Simulation summary

compound  symmetry  system  theory  remark  result  measured
trigonal CdTl2Ca3  P-3m1  -  PET-OMAD-S (machine-learned potential)  -  average linear thermal expansion coefficient at 300 K 22.19 ppm/K; thermodynamic Grüneisen parameter γth at 300 K 1.597; molar heat capacity at constant pressure and 300 K 150.54 J/(mol K); S at 298.15 K 278.64 J/(mol K)  -
alpha-cesium chloride (CsCl)  Pm-3m  at 6 GPa  DFT (LDA)  -  average high-frequency dielectric constant 3.570; average linear thermal expansion coefficient at 300 K 16.11 ppm/K; thermodynamic Grüneisen parameter γth at 300 K 1.696; molar heat capacity at constant pressure and 300 K 49.38 J/(mol K); S at 298.15 K 81.38 J/(mol K); orientationally averaged refractive index in the long-wavelength limit 1.889  CsCl (Pm-3m) at ambient pressure: electronic permittivity 2.62 (optical frequencies), linear thermal expansion coefficient 46.3 10⁻⁶/K (293 K), Grüneisen parameter 1.97 (expansion), heat capacity 52.48 J/(mol K) (300 K), standard entropy 101 J/(mol K) (298 K), refractive index 1.62 (single crystal, long-wavelength electronic limit n_inf, extrapolated)
tetragonal Rh2CaP2  I4/mmm  -  DFT (PBEsol)  -  lowest optical-branch frequency at the BZ center (negative for an imaginary mode) 97.69 cm-1; average linear thermal expansion coefficient at 300 K 11.29 ppm/K; thermodynamic Grüneisen parameter γth at 300 K 2.058; molar heat capacity at constant pressure and 300 K 116.80 J/(mol K); S at 298.15 K 136.30 J/(mol K)  -
AlB2-type zirconium diboride (ZrB2)  -  at 2.5 GPa  DFT (PBEsol)  -  lowest optical-branch frequency at the BZ center (negative for an imaginary mode) 468.1 cm-1; average linear thermal expansion coefficient at 300 K 4.447 ppm/K; CTE perpendicular to c at 300 K 3.849 ppm/K; c-axis coefficient of thermal expansion (CTE) at 300 K 5.641 ppm/K; thermodynamic Grüneisen parameter γth at 300 K 1.319; molar heat capacity at constant pressure and 300 K 47.73 J/(mol K)  ZrB2 (C32, P6/mmm) at ambient pressure: heat capacity 48.2 J/(mol K) (298 K); ZrB2 (P6/mmm) at ambient pressure: linear thermal expansion coefficient 5.9 10⁻⁶/K (300 to 1300 K), linear thermal expansion coefficient 6.66 10⁻⁶/K (in the basal plane, 300 to 1073 K, push-rod dilatometry), linear thermal expansion coefficient 6.93 10⁻⁶/K (along c, 300 to 1073 K, push-rod dilatometry)
tetragonal hafnium molybdate (HfMo2O8)  P4/nnc  temperature: 300  self-consistent phonons (a learned potential corrected by r2SCAN, on DFT's structure as the potential relaxed it when warm)  -  vibrational entropy at 300 K from SCPH with an r2SCAN-corrected machine-learning potential 212 J/(mol K); dynamical stabilization temperature (SCPH, r2SCAN-corrected potential) 0.0 K; anharmonicity measure σ^A at 300 K without zero-point motion (SCPH, r2SCAN-corrected potential) 0.18  -
tetragonal hafnium silicon selenide (HfSiSe)  P4/nmm  -  PET-OMAD-S (machine-learned potential)  -  lowest optical-branch frequency at the BZ center (negative for an imaginary mode) 91.23 cm-1; average linear thermal expansion coefficient at 300 K 9.578 ppm/K; thermodynamic Grüneisen parameter γth at 300 K 1.506; molar heat capacity at constant pressure and 300 K 69.57 J/(mol K); S at 298.15 K 89.22 J/(mol K)  -
tetragonal AlPt5P  P4/mmm  -  PET-OMAD-S (machine-learned potential)  -  lowest optical-branch frequency at the BZ center (negative for an imaginary mode) 66.66 cm-1; average linear thermal expansion coefficient at 300 K 10.40 ppm/K; thermodynamic Grüneisen parameter γth at 300 K 2.726; molar heat capacity at constant pressure and 300 K 168.28 J/(mol K); S at 298.15 K 249.90 J/(mol K)  -
tetragonal AcTeBr  P4/nmm  -  r2SCAN, quasi-harmonic to first order, at constant pressure, with the electrons' part, if any  -  heat capacity at constant pressure at 300 K (r2SCAN) 75.3 J/(mol K)  -
hexagonal AlBaGe  P63/mmc  -  PET-MAD, harmonic (on a structure that the potential relaxed and DFT didn't)  -  upper edge divided by lower edge of the lowest-frequency gap in the phonon spectrum computed with a machine-learning force field (1 without a gap) 1.63; zero-point energy from a machine-learned potential 27.4 meV per atom; S_vib (298 K, MLIP) 117.0 J/(mol K); harmonic heat capacity at 298 K by a learned potential 70.8 J/(mol K)  -
HfBeGe  P63/mmc  element: Ge  a learned potential, harmonic, on a structure that the potential relaxed and DFT didn't  -  upper edge divided by lower edge of the lowest-frequency gap in the phonon spectrum computed with a machine-learning force field (1 without a gap) 1.17; zero-point energy from a machine-learned potential 53.4 meV per atom; S_vib (298 K, MLIP) 75.9 J/(mol K); centroid of the Ge partial VDOS from a machine-learned force field (MLFF) 210 cm-1; MLIP-predicted per-axis RMS thermal displacement of Ge atoms at 298 K 0.061 Å  -
CrB-type ScSi  Cmcm  -  DFT (PBEsol)  -  lowest optical-branch frequency at the BZ center (negative for an imaginary mode) 187.5 cm-1; average linear thermal expansion coefficient at 300 K 8.784 ppm/K; thermodynamic Grüneisen parameter γth at 300 K 1.368; molar heat capacity at constant pressure and 300 K 44.88 J/(mol K); S at 298.15 K 46.16 J/(mol K)  linear thermal expansion coefficient 9.4 10⁻⁶/K (293 to 853 K)
orthorhombic RhRuSb2  Pmn21  element: Sb  r2SCAN+rVV10, harmonic, at constant volume  -  molar heat capacity at constant volume at 298 K (harmonic, r²SCAN) 94.4 J/(mol K)  -
LiNiH2  P4/mmm  -  DFT (PBEsol)  doubtful  average linear thermal expansion coefficient at 300 K 21.98 ppm/K; thermodynamic Grüneisen parameter γth at 300 K 2.081; molar heat capacity at constant pressure and 300 K 58.72 J/(mol K); S at 298.15 K 47.72 J/(mol K)  -
orthorhombic AlHf3N  Cmcm  -  PBEsol, quasi-harmonic to first order, at constant pressure  -  molar heat capacity Cp at 300 K using the PBEsol functional 112.0 J/(mol K)  AlHf3N (phase not stated): heat capacity 124 J/(mol K) (ceramic, 298 K)
fluorite calcium fluoride (CaF2)  -  at 16 GPa  DFT (PBEsol)  -  lowest optical-branch frequency at the BZ center (negative for an imaginary mode) 346.0 cm-1; average linear thermal expansion coefficient at 300 K 8.965 ppm/K; thermodynamic Grüneisen parameter γth at 300 K 1.420; molar heat capacity at constant pressure and 300 K 62.07 J/(mol K); S at 298.15 K 55.89 J/(mol K)  CaF2 (fluorite, Fm-3m) at ambient pressure: linear thermal expansion coefficient 18.9 10⁻⁶/K, Grüneisen parameter 1.723 (273.15 K), heat capacity 67.03 J/(mol K) (298 K), standard entropy 68.9 J/(mol K) (298.15 K)
tetragonal Ti2Th3N6  I4/mmm  -  r2SCAN, harmonic  -  r2SCAN ratio of the top to the bottom of the first phonon gap (1 if gapless) 1.04; phonon zero-point energy computed with the r2SCAN functional 57.5 meV per atom; lattice vibrational entropy (r2SCAN, T = 298 K) 265 J/(mol K)  -
Ni3S2  R32  -  PBEsol with the coupling to phonons  -  Sommerfeld coefficient 4.93 mJ/(mol K²)  Sommerfeld coefficient 8.1 mJ/(mol K²) (at low temperatures, by heat-pulse calorimetry)
tetragonal Ga3Ca5  I4/mcm  -  PBEsol, harmonic, at constant volume  -  isochoric heat capacity at T = 298 K from harmonic lattice dynamics (DFT-PBEsol) 192.8 J/(mol K)  -
elemental silver (Ag)  -  -  DFT (PBEsol)  -  average linear thermal expansion coefficient at 300 K 16.84 ppm/K; thermodynamic Grüneisen parameter γth at 300 K 2.455; molar heat capacity at constant pressure and 300 K 25.35 J/(mol K); S at 298.15 K 41.43 J/(mol K)  linear thermal expansion coefficient 19.2 10⁻⁶/K (293 K, selected literature value), Grüneisen parameter 2.38, heat capacity 25.3 J/(mol K) (bulk), standard entropy 42.6 J/(mol K) (298.15 K, evaluated compilation)
triclinic Be2NaKF6  P1  -  PBEsol, harmonic, at constant volume  -  isochoric heat capacity at T = 298 K from harmonic lattice dynamics (DFT-PBEsol) 193 J/(mol K)  -
rhombohedral LiNaN2O6  R-3  element: Li  a learned potential, harmonic, on a structure that the potential relaxed and DFT didn't  -  upper edge divided by lower edge of the lowest-frequency gap in the phonon spectrum computed with a machine-learning force field (1 without a gap) 1.74; zero-point energy from a machine-learned potential 99.4 meV per atom; S_vib (298 K, MLIP) 190 J/(mol K); centroid of the Li partial VDOS from a machine-learned force field (MLFF) 279 cm-1; MLIP-predicted per-axis RMS thermal displacement of Li atoms at 298 K 0.155 Å  -
tetragonal VBeRbS4  I-4  -  a learned potential, harmonic, on a structure that the potential relaxed and DFT didn't  -  upper edge divided by lower edge of the lowest-frequency gap in the phonon spectrum computed with a machine-learning force field (1 without a gap) 1.07; zero-point energy from a machine-learned potential 47.0 meV per atom; S_vib (298 K, MLIP) 212.1 J/(mol K)  -
antifluorite disodium oxide (Na2O)  -  at 7.5 GPa  DFT (PBEsol)  -  lowest optical-branch frequency at the BZ center (negative for an imaginary mode) 276.6 cm-1; average linear thermal expansion coefficient at 300 K 15.24 ppm/K; thermodynamic Grüneisen parameter γth at 300 K 1.290; molar heat capacity at constant pressure and 300 K 65.19 J/(mol K); S at 298.15 K 64.50 J/(mol K)  Na2O (Fm-3m) at ambient pressure: heat capacity 69.1 J/(mol K) (298 K), standard entropy 75.04 J/(mol K) (298 K)
half-Heusler HfCoSb  F-43m  element: Sb  r2SCAN, harmonic  -  r2SCAN ratio of the top to the bottom of the first phonon gap (1 if gapless) 1.04; phonon zero-point energy computed with the r2SCAN functional 32.3 meV per atom; lattice vibrational entropy (r2SCAN, T = 298 K) 95.7 J/(mol K); centroid of the Sb-projected phonon DOS calculated with r2SCAN 163 cm-1; antimony mean force constant ⟨F⟩ calculated with r2SCAN 206 N/m; one-dimensional root-mean-square displacement of antimony at 0 K from r2SCAN 0.0309 Å  -